{"formula": "Be2LiGaSe4", "sg": "I-42m", "xc": "MACE-MPA-0+D3(BJ) (machine-learned potential)", "volume per atom [Å3/atom]": 19.5}
{"formula": "Sr2Rh2Sb", "sg": "C2/c", "xc": "r2SCAN", "volume per atom [Å3/atom]": 24.3}
{"formula": "SnO", "sg": "I4/m", "case": "+1.2% biaxial strain in the (100) plane", "xc": "rev-vdW-DF2", "volume per atom [Å3/atom]": 22.1, "experiment": "unstrained SnO (P4/nmm): volume 17.46 Å³/atom (diffraction)"}
{"formula": "cubic K2CaNiF6", "sg": "Fm-3m, cubic", "xc": "r²SCAN+U", "volume per atom [Å3/atom]": 14.8}
{"formula": "Ti3V2P3", "sg": "P63/mcm", "xc": "r2SCAN", "volume per atom [Å3/atom]": 13.5}
{"formula": "cubic HfNi4Sn", "sg": "F-43m, cubic", "xc": "r2SCAN", "volume per atom [Å3/atom]": 13.3}
{"formula": "cubic CrCoRuGa", "sg": "F-43m, cubic", "xc": "r2SCAN", "volume per atom [Å3/atom]": 12.6}
{"formula": "orthorhombic ordered Ta1.5Nb0.5Ru3", "sg": "Amm2, orthorhombic", "xc": "MACE-MPA-0 (machine-learned potential)", "volume per atom [Å3/atom]": 15.8}